{"compound": "ZrCl4", "space_group": "I41/amd", "measured": "ZrCl4 (P2/c): volume 27.82 Å³/atom (diffraction)", "method": "r2SCAN+D4", "volume [Å³/atom]": 22.7}
{"compound": "RuO₂", "space_group": "P4₂/mnm", "system": "uniaxial strain ε = +0.5% along [001]", "measured": "unstrained RuO2 (P42/mnm): volume 10.45 Å³/atom (diffraction)", "method": "GFN1-xTB (tight binding)", "volume [Å³/atom]": 10.6}
{"compound": "TcSn₂", "space_group": "I4/m", "method": "r2SCAN", "volume [Å³/atom]": 20.0}
{"compound": "Au₂V₂F₁₅", "space_group": "P1̄", "method": "r2SCAN+U", "volume [Å³/atom]": 14.6}
{"compound": "Cs₃AlP₂", "space_group": "Ibam", "measured": "Cs3AlP2 (P21/c): volume 37.80 Å³/atom (diffraction)", "method": "r2SCAN+rVV10", "volume [Å³/atom]": 34.7}
{"compound": "Y₂Rh₅Zn₂", "space_group": "R3̄m", "method": "r2SCAN", "volume [Å³/atom]": 16.9}
{"compound": "ordered Sn₀.₂₅Si₀.₇₅", "space_group": "R3m", "method": "PET-OMAD-S (machine-learned potential)", "volume [Å³/atom]": 23.3}
{"compound": "Rb₂PdI₃Br", "space_group": "Amm2", "method": "r2SCAN+rVV10", "volume [Å³/atom]": 41.6}
{"compound": "CsNpO₄", "space_group": "P2₁/c", "method": "r2SCAN", "volume [Å³/atom]": 18.9}
{"compound": "δ-Al₃Ni₂", "space_group": "P3̄m1", "system": "uniaxial strain ε = +2% along [0001]", "method": "SevenNet-0 (machine-learned potential)", "volume [Å³/atom]": 13.9}
{"compound": "NbCoCuAl", "space_group": "P4mm", "method": "PBEsol", "volume [Å³/atom]": 13.0}
{"compound": "InTaSe₂", "space_group": "P6₃/mmc", "method": "r2SCAN+rVV10", "volume [Å³/atom]": 23.4}
{"compound": "Na₂OsO₄", "space_group": "Cmmm", "method": "r2SCAN", "volume [Å³/atom]": 14.3}
{"compound": "InAlP2", "space_group": "P-4m2", "system": "-0.8% uniaxial strain along [110]", "method": "GFN1-xTB (tight binding)", "volume [Å³/atom]": 23.7}
{"compound": "CaZnO₂", "space_group": "Pnma", "method": "r2SCAN", "volume [Å³/atom]": 11.9}
{"compound": "Eu₂AlF₇", "space_group": "C2/m", "method": "PBE", "volume [Å³/atom]": 16.3}